DFT results

crystal, symmetry, system, theory, volume per atom [A^3/atom], lab value
NiAs-type magnesium selenide, -, -, DFT-PBEsol, 20, -
rhombohedral Sb4Se3, "R-3m, No. 166", external pressure of 1 GPa, PET-OMat-S+D3(BJ) (machine-learned potential), 27, -
Na2SiO3, Cmc21, -, DFT-r2SCAN, 13, volume 12.58 Å³/atom (diffraction)
monoclinic Ba4SnSiO8, "Pm, No. 6", -, r2SCAN+D3(BJ)-ATM, 18, -